First-principles data

r2SCAN meta-GGA run on RhCuGe2 [Pmc2_1] finished: volume = 14.9 Å³/atom
r2SCAN meta-GGA run on CsAgMgTe2 [I-4m2] finished: volume = 34.0 Å³/atom
r2SCAN+U run on T′-La4Ni3O8 finished: volume = 13.9 Å³/atom; vs measured: volume = 13.72 Å³/atom (diffraction)
r2SCAN meta-GGA run on Sr2BiAlO5 [P2_1] finished: volume = 15.8 Å³/atom
r2SCAN meta-GGA run on Pt2In3 [P-3m1] finished: volume = 20.1 Å³/atom
r2SCAN+rVV10 run on CdSnI4 [P-3m1] finished: volume = 38.0 Å³/atom
r2SCAN meta-GGA run on Mn3Zn [Cmcm] finished: volume = 14.5 Å³/atom
r2SCAN+D3(BJ) run on 4Hb-TaS2 finished: volume = 19.2 Å³/atom; vs measured: TaS2 (Fmm2): volume = 35.06 Å³/atom (diffraction)
r2SCAN+rVV10 run on CsHf2Zr2N5 [R-3m], no spin finished: volume = 13.8 Å³/atom
r2SCAN meta-GGA run on Y4Sn2Ge [C2/m] finished: volume = 27.7 Å³/atom
HSEsol run on D022 VNi3 finished: volume = 10.5 Å³/atom; vs measured: volume = 11.14 Å³/atom (diffraction)
r2SCAN meta-GGA run on TiNi2Ru [P4/mmm] finished: volume = 12.4 Å³/atom
HSE06 hybrid DFT run on LaLuAl2O6 [P4/mmm], at 6 GPa finished: volume = 10.0 Å³/atom
r2SCAN meta-GGA run on Ba2RuO5 [I4mm] finished: volume = 17.4 Å³/atom
r2SCAN meta-GGA run on As2O3 [P31c], at 10 GPa finished: volume = 11.9 Å³/atom; vs measured: As2O3 (P21/c) at ambient pressure: volume = 16.34 Å³/atom (298 K, diffraction)
r2SCAN meta-GGA run on Mg3Ag2Zn4 [C2/m] finished: volume = 17.2 Å³/atom
EAM (force field) run on MgPd3Cu2 [P-3m1], +4.5% biaxial strain in the (10-10) plane finished: volume = 15.6 Å³/atom
DFT-LDA run on Ca2S5O [C2] finished: volume = 19.8 Å³/atom
r2SCAN meta-GGA run on LaAlS3 [R-3c], +3% uniaxial strain along [1-100] finished: volume = 20.7 Å³/atom
r2SCAN meta-GGA run on YCuSeS [P3m1] finished: volume = 21.5 Å³/atom
optB88-vdW run on TlCuSe2 [I-42d] finished: volume = 26.6 Å³/atom; vs measured: volume = 24.81 Å³/atom (diffraction)
r2SCAN meta-GGA run on Ti3Ni [P42/nbc] finished: volume = 15.4 Å³/atom
GGA-PBEsol run on SrLaPt4 [C2/m] finished: volume = 22.7 Å³/atom
r2SCAN meta-GGA run on HfTiO4 [P2/c] finished: volume = 10.5 Å³/atom